First-principles data

Q: What does DFT (r2SCAN) give for Li18Rh4Be3H15 (I4mm)?
A: The weight fraction released as H2 in the first step is 2.61 %.

Q: What does hybrid DFT (HSE06) give for InMoF6 (indium molybdenum fluoride) (No. 12)?
A: The maximum absolute local magnetic moment on Mo (atomic-sphere integration) is 1.74 μB.

Q: What does r2SCAN with HSE06's opening give for a-SiO2/largely crystalline HfO2 with a layer of (Nb,Mg)Ox, Nb:Mg = 75:25 (remark: a learned potential made the glass)?
A: The theoretical slab Eg is 4.094 eV.

Q: What does r2SCAN+rVV10 give for the (100) surface of ZnC4N2S4O8F12 (P21/c) (ending in F over F, from the bulk band edges)?
A: The valence band maximum below the vacuum level is 8.5 eV.

Q: What does DFT (r2SCAN) give for RbLi(NO3)2 (P-421m)?
A: The mean atomic volume is 20 Å3/atom.

Task: estimate the DFT (r2SCAN) result for the Ti-Pt-Cu compound TiPt14Cu (No. 123).
Answer: DOS(EF) (with SOC) 1.08 per eV per atom and cohesive energy including spin-orbit coupling 5.30 eV atom⁻¹

Q: What does r2SCAN with HSE06 band edges give for Se_O in Ag5O4PSe (No. 129) (defect formation energy minimized over growth conditions)?
A: The midgap formation energy is 1.69 eV.

Task: estimate the r2SCAN+U result for MgO5PV (No. 2).
Answer: formation energy per atom -2.7 eV atom⁻¹

Q: What does r2SCAN with HSE06 band edges give for an Y2In/β-Ga2O3(100) stack (remark: this method failed its lab check)?
A: The Schottky barrier height for holes is 4.28 eV.

Q: What does r2SCAN+rVV10 shifted to the HSE06 gap give for Ba2AlPuS5 (barium aluminum plutonium sulfide) (No. 36)?
A: The RI (long-wavelength limit) is 2.24, the electronic contribution to the dielectric constant is 5.03, the index of refraction n for 589 nm light is 2.43, the long-wavelength birefringence is 0.122, the birefringence (λ = 589 nm) is 0.345 and the energy at which direct absorption first reaches 1 per micrometre is 2.15 eV.

Q: What does DFT (r2SCAN) give for the Pt-Zn-Al compound Pt2ZnAl (No. 123)?
A: The reflectance dip wavelength is 490 nm and the reflectivity at the bottom of the spectral dip is 40 %.

In the lab, Li2Se (Fm-3m) shows a volume of 18.05 Å³/atom (diffraction).
Task: estimate the optB86b-vdW result for antifluorite lithium selenide.
Answer: mean atomic volume 18 Å3/atom